Simulation summary

According to r2SCAN meta-GGA, Ir$_5$In$_2$Sn$_5$ in I4mm, No. 107 has a formation energy of -0.3 eV/atom.

According to r2SCAN+rVV10, CsRuH$_2$Cl$_8$ in C2/m, No. 12 has a magnitude of C$_Q$(Ru) of 15.3 MHz, a frequency of the uppermost Ru NQR line of 4.46 MHz, a V$_{zz}$ at the H nucleus of 1.98 ×10²¹ V/m², an EFG asymmetry parameter η at the H site of 0.01, a magnitude of C$_Q$(H) of 0.137 MHz and a frequency of the uppermost H NQR line of 0.103 MHz.

According to r2SCAN+SOC, electrons in Ga4BiAs3 in Amm2 (remark: The undoped crystal's own electrons and holes change the coefficient by 10 μV/K or more up to 10¹⁹ per cm³ at 300 K, up to 10¹⁹ at 600 K and up to 10²⁰ at 900 K, and the second set's often at heavier doping and lower temperature too. Those values hang on the overlap, and on giving electrons and holes the same relaxation time. r2SCAN can close a real gap. HSE06 gives these bands a gap of 0.04 eV) has a peak relaxation-time-normalized power factor at 300 K of 8.2 ×10¹⁰ W/(m K² s), a peak relaxation-time-normalized power factor at 600 K of 27 ×10¹⁰ W/(m K² s) and a peak relaxation-time-normalized power factor at 900 K of 50 ×10¹⁰ W/(m K² s).

At the HSE06 hybrid DFT level, AuRhSe$_2$ in R$\bar{3}$m, No. 166 shows an electronic contribution to the dielectric constant of 11.2, a refractive index n of 3.34, a refractive index anisotropy (Δn) of 0.075, a below-bandgap Fresnel reflectance of 0.291 and an α$_{el}$ of 16.2 Å³ per formula unit.

At the r2SCAN meta-GGA level, NaHg$_3$F$_8$ in Pm$\bar{3}$m, No. 221 shows a V/N of 14 Å³ per atom.

At the optB88-vdW level, ZrMoN in P4/nmm, No. 129 (4 GPa) shows a DOS near E$_F$ (about ±0.2 eV) of 0.424 states/eV per atom.

According to r2SCAN meta-GGA, Na$_7$Sr$_8$Mn$_8$TlH$_{48}$ in Imm2, No. 44 has a formation energy of -0.3 eV/atom.

At the PET-MAD-S 1.6 (machine-learned potential) level, Cs$_2$SiCl$_5$Br in I4mm, No. 107 shows a formation energy of -1.8 eV/atom.

According to r2SCAN with HSE06 band edges, an O vacancy defect ($\mathrm{Vac_{O}}$) in ζ-niobium pentoxide (Wyckoff position 8f (0.11, 0.45, 0.97), at the chemical potential limit most favorable to the defect) (remark: further charges may be stable) has a midgap formation energy of -1.07 eV.

According to HSE06+BSE, NiAs-type barium oxide has a median ħω of optical transitions of 7.115 eV.

At the r2SCAN meta-GGA level, a (211)-oriented surface of NaAlTe$_2$ in I$\bar{4}$2d, No. 122 shows a surface energy σ of 0.4 J/m^2.

At the r2SCAN meta-GGA level, Hf$_2$NbTl in P4/mmm, No. 123 shows a magnetization M of 0.0 Bohr magnetons per atom.

According to r2SCAN meta-GGA, Ra$_2$MgRuO$_6$ in Fm$\bar{3}$m, No. 225 has an intraband plasma frequency of 0.91 eV, a v$_F$,rms of 1.09 ×10⁵ m/s and a figure of merit ρ$_{0λ}$ of 71.9 ×10⁻¹⁶ Ω m².

At the r2SCAN meta-GGA level, 4H-zinc sulfide shows a hole Fröhlich mass of 0.92 m0 and an electron Fröhlich mass of 0.20 m0.

At the r2SCAN meta-GGA level, La2MgIn in Pmmm shows an intensity reflection coefficient at 450 nm of 55 %, an intensity reflection coefficient at 550 nm of 61 %, an intensity reflection coefficient at 633 nm of 61 % and an intensity reflection coefficient at 650 nm of 60 %.

According to r2SCAN meta-GGA, SrAu$_6$Zn in P4/mmm, No. 123 has a lightness (L*) of 85, a CIELAB a* of 0.00, a CIELAB b* of 17 and a chroma in the CIE L*a*b* colour space of 17.

According to DFT (PBEsol), FeBe4Al in F-43m has a largest local moment of 0.67 μ_B, a volume magnetization μ$_{0M}$ of 0.16 T, a magnitude of the spin polarization at the Fermi level of 58 % and an energy of the lowest non-ferromagnetic order relative to the ferromagnetic state of 7 meV per magnetic atom.

At the PBEsol+DMFT at 600 K with a fixed double counting, paramagnetic level, Sm$_3$CoGa$_2$ in Pnma, No. 62 (remark: 4f levels left out; 4f moments left out) shows an energy gap from paramagnetic DMFT of 0.0 eV, a mass renormalisation factor within DMFT of 1.12, a DMFT-calculated electronic heat capacity coefficient per f.u. of 17.1 mJ/(mol K²), an equal-time local moment from DMFT of 1.499 μ_B and a long-time local moment from DMFT of 0.23 μ_B.

At the r2SCAN meta-GGA level, the Mössbauer signal from 119Sn nuclei in Sr$_3$Rh$_7$Sn$_2$ in R$\bar{3}$m, No. 166 shows an isomer shift at Sn nuclei (CaSnO$_3$ or SnO$_2$ standard) of 1.71 mm/s, a ΔE$_Q$(Sn) of 1.75 mm/s, a V$_{zz}$ at the Sn nucleus of -21.1 ×10²¹ V/m² and an EFG asymmetry parameter η at the Sn site of 0.00.

At the r2SCAN meta-GGA level, ZrNbO4 in P21/c shows a maximum integrated spin magnetization within an atomic sphere of 0.45 μ_B and an energy of the lowest competing magnetic order relative to the lowest altermagnetic order of -23 meV per magnetic atom.

At the HSEsol level, TaTiMoRh in P4mm shows a DOS near E$_F$ (about ±0.2 eV) of 0.299 states/eV per atom and a mean Fermi velocity ⟨v$_F$⟩ of 3.266 10⁵ m/s.

At the r2SCAN meta-GGA level, LuZnPO in R$\bar{3}$m, No. 166 shows a V/N of 16 Å³ per atom.

According to r2SCAN meta-GGA, ZnRhTeO$_6$ in P$\bar{3}$1c, No. 163 has a mass density of 6.51 g/cm³.

At the DD-RSH-CAM with spin-orbit coupling level, RbCu2TaSe4 in Ama2 shows a calculated DD-RSH-CAM minimum direct gap minus fundamental gap of 0.03 eV.

According to DFT (PBEsol), NiSi in Pmmn has a DOS near E$_F$ (about ±0.2 eV) of 0.277 states/eV per atom and a mean Fermi velocity ⟨v$_F$⟩ of 5.871 10⁵ m/s.

At the r2SCAN meta-GGA level, La$_3$Mn$_4$Sn$_4$ in Immm, No. 71 shows a V/N of 25 Å³ per atom.

According to r2SCAN+rVV10, Ge8Te7Se in R3m has an electron occupation of the 4s subshell per germanium atom of 1.9, a band center ε_4s − E$_{VBM}$ of occupied Ge states of -7.53 eV, an electron occupation of the 4p subshell per germanium atom of 2.2, an electron occupation of the 5s subshell per tellurium atom of 1.8, a band center ε_5s − E$_{VBM}$ of occupied Te states of -11.59 eV and an electron occupation of the 5p subshell per tellurium atom of 4.1.

At the r2SCAN+rVV10 level, Rb₃La₂ErSe₆ (rubidium lanthanum erbium selenide) in C2/m (remark: 4f levels left out) shows a convex hull distance ΔE$_{hull}$ of 9 meV/atom and a mass density of 5.04 g/cm³.

At the r2SCAN meta-GGA level, VCo$_2$Ga$_3$ in P4/mmm, No. 123 shows an electron occupation of the 3d subshell per vanadium atom of 4.0, a barycentre of the filled part of the V 3d band referenced to the Fermi energy of -1.67 eV, an electron occupation of the 3d subshell per cobalt atom of 8.0, a barycentre of the filled part of the Co 3d band referenced to the Fermi energy of -1.76 eV, an electron occupation of the 4s subshell per gallium atom of 1.0 and a barycentre of the filled part of the Ga 4s band referenced to the Fermi energy of -7.55 eV.

At the r2SCAN meta-GGA level, Sc$_4$HfZr in C2/c, No. 15 shows an elastic constant C$_{44}$ of 29.3 GPa, an elastic constant C$_{55}$ of 40.7 GPa, an elastic constant C$_{66}$ of 29.9 GPa, an elastic constant C$_{15}$ of -0.1 GPa, an elastic constant C$_{25}$ of 0.0 GPa and an elastic constant C$_{35}$ of 0.1 GPa.

As measured, C2H4CuN8O2 (P-1) has a volume of 9.86 Å³/atom (173 K, diffraction). According to r2SCAN+rVV10, C$_2$H$_4$CuN$_8$O$_2$ in P$\bar{1}$, No. 2 has a V/N of 9 Å³ per atom.

At the r2SCAN+rVV10 level, Mo$_2$OsAs$_7$ in I4/mmm, No. 139 shows a formation energy of -0.2 eV/atom.